Simulation summary

[LDA+U] cubic SrTiO3 (Pm-3m): average volume per atom = 11.5 Å^3/atom; vs experimental value: volume = 11.85 Å³/atom (diffraction)
[r2SCAN] O13 Pb4 Sn3 W1 (R3m, no. 160): ab-plane effective electron mass = 0.33 m_e, conduction-band effective mass along c = 0.41 m_e
[r2SCAN] B2 NiSi (Pm-3m): electron-phonon resistivity at 300 K = 19.0 μΩ·cm; vs experimental value: NiSi (Pnma): resistivity = 10.5 μΩ cm (298 K)
[r2SCAN] F8 Ge1 Zn2 (C2/m, no. 12): bulk-to-shear modulus ratio = 2.82, speed of longitudinal sound waves = 5.03 km s⁻¹, shear sound velocity = 2.47 km s⁻¹, average sound speed v_avg = 2.77 km s⁻¹, Debye temperature θ_D = 367 K, minimum phonon thermal conductivity = 1.1 W m⁻¹ K⁻¹
[r²SCAN+SOC] ordered GeSe₀.₇₅S₀.₂₅ (P-1, no. 2), holes in the valence band (remark: The undoped crystal's own electrons and holes change the coefficient by 10 μV/K or more up to 10¹⁸ per cm³ at 900 K, and the second set's often at heavier doping and lower temperature too. Those values hang on the gap, and on giving electrons and holes the same relaxation time. r2SCAN usually makes a gap too narrow. HSE06 gives these bands a gap of 1.43 eV): thermoelectric power (TEP) at 900 K with doping of 1e+18 per cubic centimetre = 616 μV K⁻¹, thermoelectric power (TEP) at 900 K with doping of 1e+19 per cubic centimetre = 508 μV K⁻¹, thermoelectric power (TEP) at 900 K with doping of 1e+20 per cubic centimetre = 314 μV K⁻¹, thermoelectric power (TEP) at 900 K with doping of 1e+21 per cubic centimetre = 138 μV K⁻¹
[r²SCAN+rVV10] Co3 H3 Mn4 O16 Si1 (P1, no. 1): B_0 = 228 GPa
[r2SCAN] Cl1 F1 Na6 O8 S2 (Fm-3m, no. 225): one-dimensional r.m.s. amplitude of vibration of sodium atoms at 298 K = 0.119 Å, one-dimensional r.m.s. amplitude of vibration of sulfur atoms at 298 K = 0.085 Å, one-dimensional r.m.s. amplitude of vibration of chlorine atoms at 298 K = 0.117 Å, one-dimensional r.m.s. amplitude of vibration of oxygen atoms at 298 K = 0.127 Å, one-dimensional r.m.s. amplitude of vibration of fluorine atoms at 298 K = 0.093 Å
[r²SCAN+SOC] KLi(NH2)2 (Pnma): valence-band spin splitting = 0.00 meV, valence-band spin-splitting coefficient α = 0.00 eV Å, spin-splitting energy ΔE (CB) = 0.00 meV, spin-splitting coefficient α for conduction electrons = 0.00 eV Å
[HSE06] Ba1 Bi2 Sn1 (Cmcm, no. 63): density of states within about 0.2 eV of the Fermi energy = 0.343 states/eV per atom
[HSE06] As1 Ba1 Cs1 (P-62m, no. 189): ΔH_f = -0.63 eV per atom
[r²SCAN+rVV10] C₁₃H₁₀F₂N₂O₃ (P-1, no. 2): valence-band separation E_v1 − E_v2 = 0.00 eV
[r²SCAN with HSE06 band edges] Zr3Al on amorphous Al2O3 (remark: a learned potential made the glass; doubtful): p-type SBH = 4.75 eV